Simulation summary

K2MnF4 (I4/mmm) by r2SCAN → volume 16 Å³ per atom
Zr3TiRu4 (Pmmm) by r2SCAN → volume 17 Å³ per atom
PtPdSi$_4$ (P4/mmm, tetragonal), external pressure of 10 GPa by PBEsol → volume 15 Å³ per atom
cubic BaSnO$_3$ (Pm-3m, cubic) by r2SCAN → volume 14 Å³ per atom [experiment: volume 13.87 Å³/atom (diffraction)]
Cd4Ga6O12S (I-43m) by PBEsol → volume 16 Å³ per atom
V$_{0.5}$Nb$_{1.5}$CAs (P6$_3$/mmc, hexagonal), random solid solution by r2SCAN → volume 14 Å³ per atom
NiV$_2$Te$_4$ (C2/m, monoclinic) by HSE06 → volume 21 Å³ per atom
C$_{18}$H$_{10}$F$_3$NO$_6$S$_4$ (P-1, triclinic), external pressure of 3 GPa by PET-OMat-S+D3(BJ) (machine-learned potential) → volume 10 Å³ per atom [experiment: C18H10F3NO6S4 (P-1) at ambient pressure: volume 11.74 Å³/atom (300 K, diffraction)]
Rb$_2$MoI$_5$Br (Fmm2, orthorhombic) by r2SCAN+U+rVV10 → volume 39 Å³ per atom
BaPb$_5$O$_6$ (C2/m, monoclinic) by PBEsol → volume 18 Å³ per atom
InGa$_6$P$_4$Sb$_3$ (Cm, monoclinic) by MACE-MPA-0 (machine-learned potential) → volume 25 Å³ per atom
Sc$_2$Cu$_2$Bi (P4/mbm, tetragonal) by PBEsol → volume 18 Å³ per atom